| crystal | symmetry | case | theory | volume per atom [Å3/atom] | expt. |
|---|---|---|---|---|---|
| tetragonal SrRh2B2N | I4/mmm, tetragonal | under 5 GPa | HSE06 | 12.1 | - |
| orthorhombic Zr2TaNbGe2 | Immm, orthorhombic | - | PET-OMat-S (machine-learned potential) | 18.8 | - |
| hexagonal BaCaRh6Ge4 | P6/mmm, hexagonal | - | PET-OMAD-S (machine-learned potential) | 17.3 | - |
| cubic MgLaScCd | F-43m, cubic | uniaxial [100] strain of +1% | LDA | 25.2 | - |
| CdI2-type MgI2 | P-3m1 | - | GGA-PBEsol | 34.6 | volume 34.18 Å³/atom (150 K, diffraction) |
| orthorhombic Mg5Au2Zn | Pbam, orthorhombic | - | r²SCAN | 18.2 | - |
| NiMo3S4 | P-1 | - | r²SCAN | 16.8 | - |
| monoclinic Sr2HfPtO6 | C2/m, monoclinic | +1.5% isotropic strain within the (001) plane | GGA-PBEsol | 13.0 | - |
| monoclinic InAlCl6 | C2, monoclinic | uniaxial [100] strain of +1.5% | rev-vdW-DF2 | 24.5 | - |
| tetragonal Ta4Nb4NiPd3 | I4mm, tetragonal | under 1.5 GPa | PET-OMAD-S (machine-learned potential) | 16.2 | - |
| Sr4Se3S | R-3m | - | r²SCAN+rVV10 | 29.6 | - |
| cubic MgS | F-43m, cubic | - | HSE06+D3 | 21.9 | MgS (Fm-3m): volume 17.61 Å³/atom (diffraction) |
| Y4AlGa3O12 | P-1 | - | HISS | 10.6 | - |
| orthorhombic Hf3InP | Cmcm, orthorhombic | uniaxial [010] strain of +2.4% | MACE-MPA-0 (machine-learned potential) | 20.8 | - |
| tetragonal Zr4TiZn5 | P4/mmm, tetragonal | - | r²SCAN | 17.7 | - |
| orthorhombic Ca4Ag3AuP4 | Imm2, orthorhombic | - | mBEEF | 21.2 | - |
| monoclinic Ba2BeN2 | C2/m, monoclinic | - | r²SCAN | 19.8 | - |
| tetragonal Tl2CdGeSe4 | I-42m, tetragonal | - | PET-OMAD-S (machine-learned potential) | 26.3 | - |
| triclinic K3CuF6 | P-1, triclinic | - | r²SCAN | 16.0 | - |
| orthorhombic Zr2SiGe3 | Amm2, orthorhombic | - | HSE06 | 17.6 | - |
| Cd(OH)F | P212121 | - | r²SCAN | 11.5 | - |
| VPd3 | Pm-3m | - | MS1 | 14.4 | VPd3 (I4/mmm): volume 14.34 Å³/atom (diffraction) |
| CsCu2H3 | Cmcm | - | r²SCAN | 17.3 | - |
| monoclinic La6Tl4AlGa | C2/m, monoclinic | - | PET-OMat-S (machine-learned potential) | 30.3 | - |